{"compound": "C40 CrSi2", "space_group": "P6222", "lab value": "thermal conductivity 6 W/(m K) (ceramic, 298 K, pressed and sintered), thermal conductivity 10.5 W/(m K) (single crystal, in the basal plane, 300 K, less the electrons' part), thermal conductivity 14.5 W/(m K) (single crystal, along c, 300 K, less the electrons' part)", "method": "PBEsol", "frequency of the lowest Γ-point optical mode (negative values denote imaginary frequencies) [cm-1]": 205.3, "Tr(κ_L)/3 at room temperature [W/m·K]": 24.73, "lattice thermal conductivity perpendicular to the c axis at room temperature [W/m·K]": 22.24, "c-axis κ_lat at room temperature [W/m·K]": 29.71, "Tr(κ_L)/3 at room temperature with zero isotopic mass variance [W/m·K]": 26.13}
{"compound": "AcInTe2 (actinium indium telluride)", "space_group": "R-3m, rhombohedral", "method": "r2SCAN+rVV10", "ΔE_hull [meV/atom]": 95, "cohesive energy E_c [eV/atom]": 4.09, "crystal density [g/cm³]": 6.34, "ΔE_f with SOC [eV/atom]": -1.207}
{"compound": "RbMnAs (rubidium manganese arsenide)", "space_group": "P4/nmm, tetragonal", "lab value": "volume 26.02 Å³/atom (diffraction)", "method": "rev-vdW-DF2", "remark": "doubtful: this method may have relaxed the cell to another structure than the given one", "cell volume per atom [Å³/atom]": 30.6}
{"compound": "P2SeO7", "space_group": "Pa-3, cubic", "method": "r2SCAN", "second-order elastic constant C11 [GPa]": 155, "second-order elastic constant C12 [GPa]": 33.0, "second-order elastic constant C44 [GPa]": 11.1}
{"compound": "Mg2Ge3O8", "space_group": "C2/m, monoclinic", "system": "Mg-site Fe (Fe_Mg)", "method": "r2SCAN with HSE06 band edges", "luminescence band width at room temperature for capture of a hole by the defect with charge 0 [eV]": 0.64}
{"compound": "Sr2PdAg intermetallic", "space_group": "P21/m, monoclinic", "system": "(010) facet, 6.9 Å slab", "method": "HISS", "calculated band gap E_g [eV]": 0.00}
{"compound": "Cr3GaN (chromium gallium nitride)", "space_group": "P21/m, monoclinic", "method": "r2SCAN", "number of 3d electrons per chromium atom in filled states": 4.8, "DOS-weighted average of E − E_F over occupied Cr 3d states [eV]": -2.25, "number of 4s electrons per gallium atom in filled states": 1.1, "DOS-weighted average of E − E_F over occupied Ga 4s states [eV]": -7.19, "number of 4p electrons per gallium atom in filled states": 2.5, "DOS-weighted average of E − E_F over occupied Ga 4p states [eV]": -3.24}
{"compound": "CaTiSeO6", "space_group": "P-31c, trigonal", "method": "r2SCAN with spin–orbit coupling", "band gap E_g including spin-orbit coupling (r2SCAN) [eV]": 2.66}
{"compound": "alpha-zinc molybdate", "lab value": "formation enthalpy -1139.7 kJ/mol", "method": "PBE+D3", "remark": "D3 may have made this false", "formation energy per atom [eV/atom]": -1.81}
{"compound": "WFe4Pt5 intermetallic", "space_group": "P4/mmm, tetragonal", "system": "neutral vacancy on the Pt sublattice (V_Pt), Pt-rich environment, lattice site 2h, frac. coords 0.5 0.5 0.3", "method": "r2SCAN", "defect formation energy without geometry optimisation [eV]": 2.48, "Δμ_tot [μB]": 0.2}
{"compound": "Mn3Co4Sn intermetallic", "space_group": "I4/mmm, tetragonal", "method": "r2SCAN, harmonic", "ω_max (r2SCAN) [cm-1]": 307, "lowest cell-doubling phonon frequency (r2SCAN, negative if imaginary) [cm-1]": 103, "high-to-low edge ratio of the lowest-lying vibrational band gap at the r2SCAN level (1 if no gap opens)": 1, "volumetric heat capacity at 298 K in the harmonic approximation (r2SCAN) [MJ/(m³·K)]": 3.064}
{"compound": "Pd7AuTe2 (palladium gold telluride)", "space_group": "I4/mmm, tetragonal", "method": "r2SCAN", "Re(ε) at 633 nm": -4.8, "ε_2 at 633 nm": 22}
{"compound": "LiMoBr6 (lithium molybdenum bromide)", "space_group": "C2/m, monoclinic", "method": "r2SCAN+U+rVV10", "ΔE_hull [meV/atom]": 126, "crystal density [g/cm³]": 4.39}
{"compound": "ScRuCuIn intermetallic", "space_group": "Pmmm, orthorhombic", "method": "r2SCAN", "unscreened free-electron (Drude) plasma energy [eV]": 5.21, "minimum unscreened plasma energy over polarizations [eV]": 4.57, "position of the lowest plasmon resonance [eV]": 13.50, "absorptance averaged over the solar spectrum in the opaque limit [%]": 45, "luminous transmittance T_lum for a 10 nm thin film [%]": 27, "spectral width of the hyperbolic regime [eV]": 0.00}
{"compound": "cesium tin iodide", "space_group": "Pnma, orthorhombic", "method": "r2SCAN+rVV10", "ΔE_hull [meV/atom]": 15, "cohesive energy E_c [eV/atom]": 2.78, "crystal density [g/cm³]": 4.61, "ΔE_f with SOC [eV/atom]": -1.038}
{"compound": "CGe4Si", "space_group": "P3m1", "method": "optB88-vdW", "remark": "doubtful: it includes the strain energy of another functional's geometry", "formation energy per atom [eV/atom]": 0.44}
{"compound": "Bi2MgO4 (bismuth magnesium oxide)", "space_group": "C2/m, monoclinic", "system": "Mg on the Bi site (Mg_Bi)", "method": "r2SCAN with HSE06 band edges", "full width at half maximum of the emission band at room temperature for electron capture at charge 0 [eV]": 0.71}
{"compound": "beryllium diphosphide", "space_group": "C2/c, monoclinic", "system": "vacancy on the Be sublattice (V_Be), 8f position, fractional coordinates 0.08, 0.19, 0.08, synthesis conditions most favouring the defect", "method": "r2SCAN with HSE06 band edges", "remark": "further charges may be stable", "formation energy (E_F = E_g/2) [eV]": 1.85}
{"compound": "Li8Hg2Sn intermetallic", "space_group": "R-3m, rhombohedral", "method": "phonons alone in r2SCAN, at 300 K", "electronic mean free path ℓ at room temperature calculated with r²SCAN [nm]": 5.3}
{"compound": "Mg5Sn2 intermetallic", "space_group": "Ibam, orthorhombic", "method": "PBEsol", "density of states N(E) averaged over approximately E_F ± 0.4 eV [states/eV per atom]": 0.383, "Hill shear modulus [GPa]": 12.01, "Hill-averaged Young's modulus [GPa]": 33.02, "Poisson's ratio (Voigt–Reuss–Hill average)": 0.375, "polycrystalline longitudinal sound velocity [km s⁻¹]": 4.022, "polycrystalline transverse sound velocity [km s⁻¹]": 1.801}
{"compound": "Bi2TeS2", "space_group": "R3m, rhombohedral", "method": "HSE06 with spin–orbit coupling", "effective mass of holes m_h along the highest-mass direction [m_e]": 1.0, "valence band DOS mass [m_e]": 0.53, "N_v at room temperature [per cm³]": 9.6e+18}
{"compound": "Cu4Sn7S16 (copper tin sulfide)", "space_group": "R3m, rhombohedral", "method": "r2SCAN+rVV10", "magnetization M [Bohr magnetons per atom]": 0.00}
{"compound": "SrCaGa3 intermetallic", "space_group": "Cmcm, orthorhombic", "method": "r2SCAN", "optical absorption per unit volume of a small spherical particle in water between 400 and 700 nm [μm²/μm³]": 20, "optical absorption per unit volume of a small spherical particle in water between 700 and 1350 nm [μm²/μm³]": 6.4}
{"compound": "Y3MnGa3", "space_group": "C2/m", "method": "r2SCAN", "formation energy per atom [eV/atom]": -0.65}
{"compound": "K2Li2TiS4 (potassium lithium titanium sulfide)", "space_group": "P42/mcm, tetragonal", "method": "r2SCAN", "main component V_zz of the EFG tensor at S [×10²¹ V/m²]": 1.31, "S quadrupolar asymmetry parameter η_Q": 0.19, "abs(C_Q) for S [MHz]": 2.20, "highest-frequency S NQR line [MHz]": 1.11}
{"compound": "scheelite-type silver pertechnetate", "system": "300 K", "method": "r2SCAN", "frequency ω at which the normalized cumulative κ_L reaches 50% [cm-1]": 55, "frequency ω at which the normalized cumulative κ_L reaches 90% [cm-1]": 354}
{"compound": "Sr4Bi2O9 (strontium bismuth oxide)", "space_group": "P21/c, monoclinic", "system": "vacancy on the Bi sublattice (V_Bi), 2b (0.5, 0, 0)", "method": "r2SCAN with HSE06 band edges", "remark": "further charges may be stable", "zero-phonon line energy E_ZPL for capture of a hole by the defect with charge 0 [eV]": 1.19, "lattice relaxation energy for hole capture by the 0 charge state [eV]": 0.77}
{"compound": "Rb2Au3Tl intermetallic", "space_group": "Pmma, orthorhombic", "method": "r2SCAN", "ρλ along the worst axis [×10⁻¹⁶ Ω m²]": 136}
{"compound": "Cs2KSb2Cl9", "space_group": "P-3m1, trigonal", "method": "r2SCAN+rVV10", "shear modulus [GPa]": 8, "Young modulus [GPa]": 20}
{"compound": "MgCu4Tl", "space_group": "F-43m", "method": "SG4", "frequency of the lowest Γ-point optical mode (negative values denote imaginary frequencies) [cm-1]": 90.70}
{"compound": "Fe14CoRu", "space_group": "Cmmm", "method": "r2SCAN", "magnetization M [Bohr magnetons per atom]": 2.52}
{"compound": "FrZnAs (francium zinc arsenide)", "space_group": "P-6m2, hexagonal", "method": "HSE06", "calculated direct gap E_g,dir [eV]": 0.681}